First-principles data

Calculations on zinc-blende GaAs (space group F-43m) (at 1 GPa) with PBE yield a calculated VBM–CBM gap of 0.27 eV. When GaAs (zincblende, F-43m) at ambient pressure is measured, the band gap is 1.42 eV (300 K, spectroscopic ellipsometry).

With PBE0, we obtain for Na(ClO<sub>4</sub>)Ne<sub>4</sub> (space group F-43m) a calculated VBM–CBM gap of 8.37 eV.

With r2SCAN+rVV10, we obtain for CsTl<sub>2</sub>I<sub>2</sub>Cl (space group I4/mmm) a calculated VBM–CBM gap of 2.89 eV.

With PBE, we obtain for the (11-20) surface of WC-type ZrS (space group P-6m2) (3.5 Å film) a calculated VBM–CBM gap of 0.00 eV. Measurements on bulk ZrS (NaCl type, Fm-3m) find a band gap of 0 eV (a metal, no gap).

With r2SCAN+U+rVV10, we obtain for Cs<sub>3</sub>FeCl<sub>4</sub>F<sub>2</sub> (space group P4/mmm) a calculated VBM–CBM gap of 2.54 eV.

With PBE+D3(BJ), we obtain for a sheet of BiSbSeTe2 (space group P21/m) (2 layers) a calculated VBM–CBM gap of 0.50 eV.

With r2SCAN+rVV10, we obtain for KLaCdTe<sub>3</sub> (space group R3m) a calculated VBM–CBM gap of 1.78 eV.

With r2SCAN+rVV10, we obtain for Bi2NBr2F (space group P-4m2) a calculated VBM–CBM gap of 1.81 eV.